Calculated properties

Be2GeSiP4 (space group No. 82); r²SCAN; density ρ 2.95 g cm⁻³; energy above the lowest-energy combination of other phases 0 meV/atom; E_coh per atom 4.11 eV atom⁻¹
Y2ZnGa8 (space group P4/mmm); r²SCAN; distance between the nearest zinc and gallium atoms 2.58 angstrom; first-neighbor distance r(Ga–Ga) 2.73 angstrom; distance between the nearest yttrium and gallium atoms 2.98 angstrom
SrMg16Al12 (space group R3m); r²SCAN; electron occupation of the 3p subshell per aluminum atom 3.0; band center ε_3p − EF of occupied Al states -3.07 eV
Rb2CuScCl6 (space group No. 225); r2SCAN+rVV10; EFG Vzz (Rb) 0.00 ×10²¹ V/m²; EFG Vzz (Cu) 0.00 ×10²¹ V/m²; EFG Vzz (Sc) 0.00 ×10²¹ V/m²; EFG Vzz (Cl) 8.01 ×10²¹ V/m²; Cl-site field-gradient asymmetry parameter 0.00; Cl NQCC (absolute value) 15.8 MHz
Fe5Si3 (space group No. 140); r²SCAN; V/N 11.3 A^3/atom; vs lab value: Fe5Si3 (P63/mcm): volume = 11.58 Å³/atom (diffraction)
ZrPd8Al2 (space group No. 71); r²SCAN; average Zr Bader charge 1.80 e; average Pd Bader charge -0.69 e; average Al Bader charge 1.87 e
Y6TeS12 (space group No. 148); r²SCAN; elastic stiffness constant C15 -0.5 GPa
Ni2Pd (space group I4/mmm); r²SCAN; electron occupation of the 3d subshell per nickel atom 8.8; band center ε_3d − EF of occupied Ni states -2.11 eV; electron occupation of the 4d subshell per palladium atom 9.3; band center ε_4d − EF of occupied Pd states -3.24 eV
HgIn2Se4 (space group No. 82); HSE06; calculated direct band gap 1.45 eV; calculated SOC-corrected band gap 1.31 eV; calculated smallest same-k valence-to-conduction gap with SOC 1.31 eV; vs lab value: band gap = 1.58 eV (experimental column of Table 2), band gap = 1.45 eV
C32Si29N26H13 glass (density 2.337 g/cm³); r2SCAN+rVV10 (remark: a learned potential made the glass); Cahill-Pohl lower limit to the thermal conductivity at 300 K 1.5 W/(m·K); κ_min (Cahill-Pohl, high-T limit) 2.2 W/(m·K); longitudinal sound velocity 9.07 km/s; shear-wave velocity VS 5.36 km/s
EuPtGe (space group P213); r²SCAN; colour parameter L* 75; CIELAB a* 2; CIE b* 0.00; C* 2
Hf2Ta2C3N (space group No. 47), neutral Ta on the Hf site (next to 4 C and 2 N), supercell size: 32 atoms, reference: pure elements; vdW-DF-cx (remark: doubtful: it includes the strain energy of another functional's geometry); defect formation enthalpy ΔHf 1.24 eV
Rb3Ru2O8 (space group R-3m); r²SCAN; μ_0M_s 0.15 T; spin polarisation P(EF) 100 %
SrB4S7(110) slab (space group No. 31), B-terminated, with S beneath; r²SCAN; calculated Eg(surface) 1.38 eV
Ta3IrAl2C (space group No. 227); r²SCAN; EFG Vzz (Ta) -18.0 ×10²¹ V/m²; Ta NQCC (absolute value) 1378 MHz; max. NQR freq. (Ta) 291 MHz; EFG Vzz (Al) 0.70 ×10²¹ V/m²; Al-site field-gradient asymmetry parameter 0.00
La6MnSb15 (space group No. 44); r2SCAN+rVV10; net magnetic moment μ 0.17 μ_B/atom
CaSb4Te7 (space group No. 164); r2SCAN+rVV10; convex hull distance ΔE_hull 21 meV/atom; E_coh per atom 2.98 eV atom⁻¹; density ρ 5.98 g cm⁻³; E_form (SOC) -0.397 eV atom⁻¹
LiPbPuBr6 (space group P-31c); r2SCAN+U; size of the spin moment per plutonium atom with spin-orbit interaction included 4.65 Bohr magnetons; total spin magnetic moment with spin-orbit coupling 4.86 μB per formula unit
ZrMo2O8 (space group No. 12), p-type conduction; HSE06 with spin–orbit coupling; 900 K Seebeck coefficient when doped to 1e+18 carriers per cubic centimeter 816 uV/K; 900 K Seebeck coefficient when doped to 1e+19 carriers per cubic centimeter 617 uV/K; 900 K Seebeck coefficient when doped to 1e+20 carriers per cubic centimeter 419 uV/K; 900 K Seebeck coefficient when doped to 1e+21 carriers per cubic centimeter 226 uV/K
Sc4Zn (space group No. 139); r²SCAN; elastic stiffness constant C11 110 GPa; elastic stiffness constant C12 24.4 GPa; elastic stiffness constant C13 53.3 GPa; elastic stiffness constant C33 85.1 GPa; elastic stiffness constant C44 59.1 GPa; elastic stiffness constant C66 33.4 GPa
monoclinic ZrO2, pair made of Ga incorporated on the Zr sublattice and C incorporated on the O sublattice; r²SCAN; transition level ε(3+/2+) measured from the VBM 2.30 eV; transition level ε(2+/+) measured from the VBM 2.44 eV; transition level ε(+/3-) measured from the VBM 2.68 eV
Cs2Te3 (space group No. 36), As incorporated on the Te sublattice, on the 4a site, fractional coordinates 0, 0.28, 0.65; DD-RSH-CAM; transition level ε(+/0) measured from the VBM 0.17 eV; transition level ε(+/0) measured down from the CBM 1.24 eV
Ag8Zn (space group No. 139); r²SCAN; plasma frequency 8.25 eV; root-mean-square Fermi velocity 12.6 ×10⁵ m/s; ρ0λ product 9.51 ×10⁻¹⁶ Ω m²; minimum plasma energy ħω_p 7.91 eV; maximum plasma energy ħω_p 8.41 eV; product of resistivity and electron mean free path along the most favourable axis 9.40 ×10⁻¹⁶ Ω m²
Fe7Ni3 (space group No. 12); HSE06 (remark: doubtful: it includes the strain energy of another functional's geometry); heat of formation 0.02 eV atom⁻¹
NaIrS2 (space group P-3m1); r²SCAN; V/N 18.0 A^3/atom
K4AgU3S8 (space group No. 166); r2SCAN+rVV10; degree of transport spin polarisation 100 %
ZrPd8Bi2 (space group P-1); r²SCAN; (ρλ)_max (worst transport axis) 20.6 ×10⁻¹⁶ Ω m²
Ti2Ni3Si4(110) slab (space group No. 64), 4.7 Å thin film; r²SCAN; DOS within ~0.2 eV of EF 0.699 states/eV per atom
cubic SrTl(110) deposited on rhombohedral NaErS2(10-14); r2SCAN+rVV10 (remark: this method failed a lab check: work of separation); work of interfacial separation 0.698 J m-2
NH4N5 (space group No. 54); r2SCAN with spin–orbit coupling; SOC-induced valence-band spin splitting 0.00 meV; coefficient α of the SOC-induced valence-band spin splitting 0.00 eV Å; SOC-induced conduction-band spin splitting 0.00 meV; CB spin-splitting coefficient α 0.00 eV Å
Zn2Cr5(PO4)6 (space group No. 2); r2SCAN+U; CBM effective mass 5.30 m_0
SrIrAl9 (space group No. 194); r²SCAN; N(EF) with SOC 0.33 per eV per atom